First-principles data

TiIrCuIn (F-43m), at the lattice parameters of ZrIrCuIn by optPBE-vdW -> average DOS within approximately ±0.2 eV of the Fermi level 0.945 states/eV per atom, average electron speed at the Fermi level 2.637 10⁵ m/s
trinickel tellurate (R3) by vdW-DF-cx -> computed min. direct gap 0.35 eV [measured: optical gap = 2.6 eV (roughly, the onset of strong interband transitions, at 4.2 and 300 K, from optical transmittance, on a single crystal)]
ordered Hg0.5Cd0.5Se0.5Te0.5 (P3m1), under uniaxial strain of -1.2% in the [1-100] direction by Stillinger-Weber (force field) -> strain energy per atom 0.755 meV/atom, longitudinal stress in uniaxial tension (+) or compression (−) -0.648 GPa
SrCa2Sn9 (P4/mmm) by r²SCAN -> imaginary part of the interband dielectric function at 0.5 eV 195, imaginary part of the interband dielectric function at 0.75 eV 132, imaginary part of the interband dielectric function at 1 eV 86, imaginary part of the interband dielectric function at 1.25 eV 47, imaginary part of the interband dielectric function at 1.5 eV 39, imaginary part of the interband dielectric function at 2 eV 18
wurtzite-stannite Cu2HgSiS4 by HSE -> E_form -0.5 eV/atom
Be2(BO3)Br (R-3c) by r²SCAN -> hole eff. mass (ab plane) 2.5 m₀, mh* along c 3.8 m₀
GeSi15 (P-1) by r²SCAN -> mean atoms-in-molecules (AIM) basin volume for Ge 22.8 Å^3, mean atoms-in-molecules (AIM) basin volume for Si 20.1 Å^3
AsTeSe (C2/m) by r2SCAN+rVV10 -> 44 component of the elastic stiffness tensor in Voigt notation 15.6 GPa, 55 component of the elastic stiffness tensor in Voigt notation 14.8 GPa, 66 component of the elastic stiffness tensor in Voigt notation 6.2 GPa, 15 component of the elastic stiffness tensor in Voigt notation 11.4 GPa, 25 component of the elastic stiffness tensor in Voigt notation 1.8 GPa, 35 component of the elastic stiffness tensor in Voigt notation 9.9 GPa
a-C67Si22H11 (2.117 g/cm3) by r2SCAN+rVV10 (remark: a learned potential made the glass; this method failed its lab check; its conductivities tend to be low) -> thermal conductivity at 100 K from Allen-Feldman theory 0.389 W/m·K, thermal conductivity at 150 K from Allen-Feldman theory 0.604 W/m·K, thermal conductivity at 200 K from Allen-Feldman theory 0.767 W/m·K, thermal conductivity at 250 K from Allen-Feldman theory 0.886 W/m·K, thermal conductivity at 400 K from Allen-Feldman theory 1.09 W/m·K, thermal conductivity at 500 K from Allen-Feldman theory 1.16 W/m·K
CaTa2O3(PO4)2 (C2/c), evaluated at temperature T = 600 K by r²SCAN -> single-grain lattice thermal conductivity κl (a axis, 100 nm grain) 2.0 W/m·K, b-axis κph within one 100 nm crystallite 1.4 W/m·K, grain-interior phonon thermal conductivity parallel to c at 100 nm grain size 1.9 W/m·K
Ba2CoB2O6 (R-3m), +2.4% isotropic strain within the (0001) plane by r²SCAN -> lattice parameter along the a axis 5.494 Å, unit cell dimension c 16.10 Å, density ρ 5.342 g/cm³, mean nearest-neighbor separation 1.721 Å, shortest B nearest-neighbour distance 1.395 Å, maximum first-shell B–neighbour separation r_max 1.395 Å
CsNbB2O6 (Pmn21) by r2SCAN with spin–orbit coupling -> valence-band spin splitting Δv 0.00 meV, SOC-induced conduction-band spin splitting 0.00 meV, conduction-band spin-splitting constant α 0.09 eV Å